Experiment gives CuInO2 (3-layer polytype, R-3m) at ambient pressure a highest zone-centre phonon of 678 cm⁻¹ (powder, Raman). With DFT-PBEsol, we obtain for 3R-copper indium oxide (P = 3 GPa) (remark: without LO-TO splitting) a highest-frequency Γ mode without LO–TO splitting of 679 cm^-1.

In the lab, CuCl (F-43m) shows a highest zone-centre phonon of 166 cm⁻¹ (4.2 K, inelastic neutron scattering). Calculations on zincblende copper(I) chloride with DFT-PBEsol (remark: without LO-TO splitting) yield a highest-frequency Γ mode without LO–TO splitting of 169 cm^-1.

Calculations on CdZnS2 in P-4m2 (-1.2% biaxial strain in the (001) plane) with Stillinger-Weber (force field) (remark: without LO-TO splitting) yield a highest-frequency Γ mode without LO–TO splitting of 456 cm^-1.

Calculations on rhombohedral TaMoN in R3m, #160 with DFT-PBEsol (remark: without LO-TO splitting) yield a highest-frequency Γ mode without LO–TO splitting of 630 cm^-1.

Calculations on hexagonal Nb2AsP in P-6m2, #187 with DFT-r2SCAN (remark: without LO-TO splitting) yield a highest-frequency Γ mode without LO–TO splitting of 352 cm^-1.

With vdW-DF2, we obtain for hexagonal TiPBr in P-6m2, #187 ((0001)-plane biaxial strain: -1.5%) (remark: without LO-TO splitting) a highest-frequency Γ mode without LO–TO splitting of 410 cm^-1.

As measured, unstrained BAs (zinc blende, F-43m) has a highest zone-centre phonon of 698 cm⁻¹ (single crystal, 294 K, Raman spectroscopy). Calculations on cubic boron arsenide ([111] axis strained uniaxially by +3.6%) with DFT-PBEsol (remark: without LO-TO splitting) yield a highest-frequency Γ mode without LO–TO splitting of 684 cm^-1.

When CdTe (F-43m) is measured, the highest zone-centre phonon is 141 cm⁻¹ (Raman scattering). With Stillinger-Weber (force field), we obtain for wurtzite CdTe in P63mc (remark: without LO-TO splitting) a highest-frequency Γ mode without LO–TO splitting of 204 cm^-1.

Calculations on LiCoSe2 in R-3m with PET-OMAD-S (machine-learned potential) (remark: without LO-TO splitting) yield a highest-frequency Γ mode without LO–TO splitting of 269 cm^-1.

Calculations on tetragonal Ga2BAs2Sb in I-4m2, #119 with optB88-vdW (remark: without LO-TO splitting) yield a highest-frequency Γ mode without LO–TO splitting of 529 cm^-1.

With PET-OMAD-S (machine-learned potential), we obtain for tetragonal Ge3Si in P-4m2, #115 (remark: without LO-TO splitting) a highest-frequency Γ mode without LO–TO splitting of 385 cm^-1.

Calculations on rhombohedral ScAlN2 in R-3m, #166 (shear strain of +2.25% between the [0001] and [11-20] directions) with DFT-PBEsol (remark: without LO-TO splitting) yield a highest-frequency Γ mode without LO–TO splitting of 684 cm^-1.

In experiments on MgS (Fm-3m), the highest zone-centre phonon is 240 cm⁻¹ (infrared spectroscopy). Calculations on MgS in F-43m with r²SCAN+rVV10 (remark: without LO-TO splitting) yield a highest-frequency Γ mode without LO–TO splitting of 340 cm^-1.

Measurements on AlAs (zinc blende, F-43m) find a highest zone-centre phonon of 363 cm⁻¹ (Raman). With DFT-PBEsol, we obtain for wurtzite aluminum arsenide (remark: without LO-TO splitting) a highest-frequency Γ mode without LO–TO splitting of 357 cm^-1.

Calculations on LiYSe2 in R-3m with DFT-PBEsol (remark: without LO-TO splitting) yield a highest-frequency Γ mode without LO–TO splitting of 268 cm^-1.

With DFT-PBEsol, we obtain for hexagonal WAl5 in P6322, #182 (remark: without LO-TO splitting) a highest-frequency Γ mode without LO–TO splitting of 411 cm^-1.

Calculations on TaAl in P4/mmm with DFT (LDA) (remark: without LO-TO splitting) yield a highest-frequency Γ mode without LO–TO splitting of 307 cm^-1.

With DFT-PBE, we obtain for monoclinic In2AlPAs2 in Cm, #8 (remark: without LO-TO splitting) a highest-frequency Γ mode without LO–TO splitting of 396 cm^-1.

Calculations on NaBiO3 in Fd-3m with DFT-r2SCAN (remark: without LO-TO splitting) yield a highest-frequency Γ mode without LO–TO splitting of 697 cm^-1.

With DFT-PBE, we obtain for cubic HfNiSi in F-43m, #216 (P = 4 GPa) (remark: without LO-TO splitting) a highest-frequency Γ mode without LO–TO splitting of 307 cm^-1.

Calculations on tetragonal K2ZnF4 (potassium tetrafluorozincate) in I4/mmm, #139 with DFT-r2SCAN (remark: without LO-TO splitting) yield a highest-frequency Γ mode without LO–TO splitting of 430 cm^-1.

With DFT-PBE, we obtain for trigonal BV2 in P-3m1, #164 (remark: without LO-TO splitting) a highest-frequency Γ mode without LO–TO splitting of 649 cm^-1.

As measured, RbI (Fm-3m) has a highest zone-centre phonon of 76 cm⁻¹ (film, far-infrared transmission). Calculations on rock-salt RbI in Fm-3m (at 2 GPa) with PET-OMAD-S (machine-learned potential) (remark: without LO-TO splitting) yield a highest-frequency Γ mode without LO–TO splitting of 97 cm^-1.

As measured, CsCl (Pm-3m) has a highest zone-centre phonon of 101 cm⁻¹ (film, far-infrared transmission). With DFT (LDA), we obtain for rocksalt cesium chloride (remark: without LO-TO splitting) a highest-frequency Γ mode without LO–TO splitting of 114 cm^-1.